Computed values

| compound | symmetry | case | method | calculated VBM–CBM gap [eV] | experiment |
|---|---|---|---|---|---|
| rhombohedral Ba3Lu4O9 | R3 | -1.2% biaxial strain in the (10-10) plane | DFT (r2SCAN) | 3.98 | unstrained Ba3Lu4O9 (R3): band gap 5.64 eV (powder, diffuse reflectance) |